Computed values

Compound  Space group  System  Theory  Volume [Å³ per atom]  experiment
VLuS4  I4_1/amd  -  DFT-PBEsol  22  -
Si4CGe3  Amm2  -  PBE+D3(BJ)  18  -
AlB3N4  P-43m  -  DFT-PBEsol  7  -
AlBN2  Cm  biaxially strained by -1% in the (001) plane  DFT (LDA)  9  -
Co2K5S6  Cm  -  DFT-r2SCAN  29  -
TcVI6  R3  -  r2SCAN+rVV10  34  -
ThBa2Te4  Cmmm  -  r2SCAN+rVV10  47  -
Au2Nb  Immm  -  DFT-r2SCAN  17  Au2Nb (P6/mmm): volume 16.89 Å³/atom (diffraction)
B1 titanium monocarbide  -  biaxially strained by +0.8% in the (001) plane  PET-OMat-S (machine-learned potential)  10  unstrained TiC (Fm-3m): volume 10.13 Å³/atom (diffraction)
C2H4B6O7  C2  -  DFT-PBE  25  -
VScCl6  C2/c  -  r2SCAN+U+rVV10  24  -
La2CBr2  R-3m  -  rev-vdW-DF2  28  -